Simulation summary

formula  space group  functional  remark  top zone-centre optical mode [cm^-1]  experimental value
wurtzite BAs  P63mc  DFT (PBEsol)  without LO-TO splitting  702  BAs (zinc blende, F-43m): highest zone-centre phonon 698 cm⁻¹ (single crystal, 294 K, Raman spectroscopy)